r2SCAN meta-GGA predicts that As2SiSr (space group I-42d) has a lattice constant a of 7.098 Å, a lattice constant c of 8.084 Å, a density of 4.331 g/cm³, a mean distance to the nearest neighbour of 2.547 Å and a mean distance from As to its 2 nearest neighbours of 2.349 Å.
r2SCAN meta-GGA gives NiPt5Ti (space group P4/mmm) a lattice constant a of 3.912 Å, a lattice constant c of 7.067 Å, a density of 16.61 g/cm³ and a mean distance to the nearest neighbour of 2.589 Å.
r2SCAN meta-GGA predicts that LuAu2 (space group I4/mmm) has a lattice constant a of 3.652 Å and a lattice constant c of 8.906 Å. Experimentally, it has a = 3.623, c = 8.875 Å (MoSi2 type).
HSE06 hybrid DFT predicts that AlInSb2 (space group P-4m2) (-0.8% biaxial strain in the (001) plane) has a lattice constant a of 4.457 Å, a lattice constant c of 12.81 Å, a density of 5.029 g/cm³, a mean distance to the nearest neighbour of 2.727 Å, a shortest distance from Al to its first shell of neighbours of 2.682 Å and a longest distance from Al to its first shell of neighbours of 2.693 Å.
vdW-DF3-opt2 predicts that rock salt EuTe has a lattice constant a of 6.447 Å. As measured, it has a = 6.585 Å (rock salt).
r2SCAN meta-GGA gives iodine on the tellurium site in Pb4S2SeTe (space group P4mm) (1 in 4) a lattice constant a of 4.382 Å, a lattice constant c of 12.56 Å, a mean distance from the doped site to its 6 nearest neighbours of 3.310 Å and a change in volume per atom of 0.896 %.
r2SCAN meta-GGA predicts that Ga2RuV5 (space group P-4m2) has a lattice constant a of 4.711 Å and a lattice constant c of 4.794 Å.
DFT (PBEsol) gives stannite Cu2MnS4Sn (space group I-42m) (-0.5% uniaxial strain along [001]) a lattice constant a of 5.429 Å, a lattice constant c of 10.63 Å, a density of 4.547 g/cm³, a mean distance to the nearest neighbour of 2.305 Å, a shortest distance from Cu to its first shell of neighbours of 2.274 Å and a longest distance from Cu to its first shell of neighbours of 2.274 Å. Experimentally, unstrained Cu2MnS4Sn (tetragonal, I-42m) has a density of 4.32 g/cm³ (X-ray density). Experimentally, unstrained Cu2MnS4Sn (I-42m) has a = 5.514, c = 10.789 Å (single crystal, 15.2 K, single-crystal neutron diffraction).